Calculated properties

Compound & Space group & Case & measured & Method & Remark & Result \\
\hline
orthorhombic CsOsO3N & Pnma, orthorhombic & - & - & r2SCAN shifted to the HSE06 gap & - & photon energy hν at the 1 per micron onset of direct absorption 4.44 eV; calculated absorption edge offset above Eg 0.13 eV; photon energy hν at the 10 per micron onset of direct absorption 4.50 eV; linear absorption coefficient (direct transitions, 589 nm) 0.00 per μm; theoretical maximum power conversion efficiency of a 0.5 μm thick solar cell from direct absorption 0.0 % \\
monoclinic La6SiSb2S3 & C2/m, monoclinic & - & - & r2SCAN+rVV10 & - & second-order elastic constant C44 67.1 GPa; second-order elastic constant C55 30.0 GPa; second-order elastic constant C66 29.6 GPa; second-order elastic constant C15 18.7 GPa; second-order elastic constant C25 -8.5 GPa; second-order elastic constant C35 -5.2 GPa \\
rhombohedral FeScF6 & R-3, rhombohedral & - & - & HSE06 & - & magnitude of the largest Fe magnetic moment within atomic spheres 4.15 μ_B \\
amorphous Al2O3 & - & Se on Al's site, mean over sites & - & HSE06 & this method failed its lab check; a learned potential made the glass; only 3 of 6 sites gave a value & defect U_eff, charge state +2 -0.23 eV; defect U_eff, charge state +1 2.61 eV \\
triclinic Ca3Mn3N5 & P-1, triclinic & - & - & r2SCAN & - & me* 3.50 mₑ \\
monoclinic KPrSiSe4 & P21, monoclinic & - & - & r2SCAN+rVV10 and r2SCAN & signs depend on the cell's orientation & d34 coefficient -3.8 pC/N; d36 coefficient 2.5 pC/N \\
CuFeSb & P4/nmm & (100) surface, 9.6 Å film & - & PET-OMat-S (machine-learned potential) & - & surface energy 1.0 J/m^2 \\
triclinic VO2F & P1, triclinic & - & - & r2SCAN & - & shortest V–O bond length 1.61 Å; shortest V–F bond length 1.82 Å \\
tetragonal CaMg3Nb5 & I4mm, tetragonal & - & - & r2SCAN & - & cell volume per atom 21 Å^3/atom \\
monoclinic Cs2YUSe4 & P2/m, monoclinic & - & - & r2SCAN+rVV10 & - & depth of the other spin channel's band edge below the valence band maximum 2.16 eV; opposite-spin conduction band edge above the CBM 0.20 eV \\
triclinic C10H10Br6N2O2U & P-1, triclinic & - & - & r2SCAN+rVV10 & - & second-order elastic constant C44 11.2 GPa; second-order elastic constant C55 3.5 GPa; second-order elastic constant C66 6.4 GPa; second-order elastic constant C14 -2.4 GPa; second-order elastic constant C15 -0.8 GPa; second-order elastic constant C16 -2.3 GPa \\
tetragonal CaRu2As2 & I4/mmm, tetragonal & electrons & - & HSE06 + spin-orbit coupling & - & 300 K Seebeck coefficient when doped to 1e+18 carriers per cubic centimeter -1 uV/K; 300 K Seebeck coefficient when doped to 1e+19 carriers per cubic centimeter -1 uV/K; 300 K Seebeck coefficient when doped to 1e+20 carriers per cubic centimeter -1 uV/K; 300 K Seebeck coefficient when doped to 1e+21 carriers per cubic centimeter -1 uV/K \\
orthorhombic BN & Fmm2, orthorhombic & at 1 GPa & BN (hexagonal (layered), P63/mmc): smallest direct gap 6.42 eV (film, 300 K, photocurrent excitation spectroscopy) & evGW0@r2SCAN & - & calculated minimum direct band gap 6.649 eV \\
orthorhombic Sr3AgIn & Cmcm, orthorhombic & - & - & r2SCAN & - & CIE L* 77; color coordinate a* 12; b* value 6; C* value in CIELAB color space 14 \\
1T-TiSe2 & - & - & - & r2SCAN + spin-orbit coupling & The undoped crystal's own electrons and holes change the coefficient by 10 μV/K or more up to 10²⁰ per cm³ at 300 K, up to 10²¹ at 600 K and up to 10²¹ at 900 K, and the second set's often at heavier doping and lower temperature too. Those values, of which some even have their sign reversed, hang on the overlap, and on giving electrons and holes the same relaxation time. r2SCAN can close a real gap. HSE06 gives these bands no gap & Seebeck coefficient S (undoped, DOS scattering, 300 K) 24 uV/K; Seebeck coefficient S (undoped, DOS scattering, 600 K) 49 uV/K; Seebeck coefficient S (undoped, DOS scattering, 900 K) 55 uV/K \\
CePmO2I2 & P4mm & - & - & r2SCAN+rVV10 & - & enthalpy of formation -3.0 eV per atom \\